Computed values

L12 FeNi3 in Pm-3m; PBE0; site-resolved spin magnetic moment of Fe: 3.56 μB; site-resolved spin magnetic moment of Ni: 1.01 μB; vs experiment: ordered moment = 2.99 μB (Cu3Au type, for Fe, ordered state), ordered moment = 0.6 μB (for Ni, ordered alloy, neutron diffraction and magnetization)
Fe3Si in Fm-3m; vdW-DF3-opt2; site-resolved spin magnetic moment of Fe: 2.50 μB; vs experiment: ordered moment = 1.35 μB (DO3 ordered, for Fe, polarized neutron diffraction)